Computed values

| crystal | symmetry | system | functional | cell volume per atom [Å³ per atom] | measured |
|---|---|---|---|---|---|
| HgF | No. 139 | - | r2SCAN+D4 | 18.2 | volume 18.25 Å³/atom (diffraction) |
| Lu$_2$O$_2$(SO$_4$) | No. 15 | - | DFT-r2SCAN | 11.2 | - |
| hexagonal intermetallic TiTaAg₂ | No. 187 | - | DFT-r2SCAN | 17.2 | - |
| Zr$_4$MoBeSi$_2$ | No. 140 | - | DFT-r2SCAN | 17.6 | - |
| LaB3O6 | C2/c | - | DFT-PBE | 10.8 | volume 10.53 Å³/atom (diffraction) |
| orthorhombic SmIn₆Sb (samarium indium antimonide) | No. 63 | - | DFT-r2SCAN | 27.3 | - |
| ZnBe$_2$MoN$_4$ | No. 7 | - | r2SCAN+rVV10 | 9.8 | - |
| tetragonal NiCrReO₆ (nickel chromium rhenium oxide) | No. 113 | - | r2SCAN+U | 10.4 | - |
| NaRh$_2$AgBi$_2$ | No. 164 | - | r2SCAN+rVV10 | 21.4 | - |
| rock-salt BaTe | Fm-3m | - | DFT-PBEsol | 41.8 | volume 42.62 Å³/atom (diffraction) |
| Na$_2$ReBr$_6$ | No. 225 | - | r2SCAN+rVV10 | 29.2 | - |
| Hf4AsSe3 | P-6m2 | - | DFT-PBEsol | 18.9 | - |
| LiRh$_3$Pb$_2$ | No. 191 | - | DFT-r2SCAN | 20.1 | - |
| NiMnS$_2$ | No. 166 | - | DFT-r2SCAN | 15.5 | - |
| LiLuOS | No. 129 | - | r2SCAN+rVV10 | 14.9 | - |
| As | No. 139 | - | DFT-PBE | 20.9 | As (R-3m): volume 21.53 Å³/atom (diffraction) |
| NaLiTiSe$_3$ | No. 8 | - | DFT-r2SCAN | 22.0 | - |
| HgSiSe3 | C2221 | - | DFT-r2SCAN | 27.7 | - |
| Cs$_2$Se$_2$ | No. 71 | - | DFT-PBEsol | 46.3 | - |
| VRuSi | F-43m | - | DFT-r2SCAN | 15.4 | - |
| rhombohedral NaNbO$_3$ | No. 161 | - | DFT-PBE | 12.3 | volume 11.93 Å³/atom (84 K, diffraction) |
| NaZnN | No. 216 | - | MACE-MPA-0 (machine-learned potential) | 12.9 | - |
| C$_3$H$_4$O$_2$Se | No. 1 | - | r2SCAN+D4 | 10.6 | - |
| RbB5C | P4mm | no spin | DFT-r2SCAN | 10.4 | - |
| Ta2W | I4/mmm | no spin | DFT-r2SCAN | 17.3 | - |
| LiScSe$_2$ | No. 123 | - | DFT-r2SCAN | 20.1 | - |
| Na$_2$Gd$_6$C$_3$F$_8$ | No. 164 | - | DFT-PBE | 15.9 | - |
| Ba$_3$N$_2$ | No. 166 | - | rev-vdW-DF2 | 28.7 | - |
| Na$_2$SnO$_2$ | No. 12 | - | DFT-PBE | 18.4 | - |
| Ge3Si | P-4m2 | - | GFN1-xTB (tight binding) | 23.7 | - |
| CeRuGa2 | Cmcm | - | DFT-PBE | 18.9 | - |
| ordered Mg$_{0.75}$Zn$_{0.25}$O | No. 221 | - | DFT-PBEsol | 9.5 | - |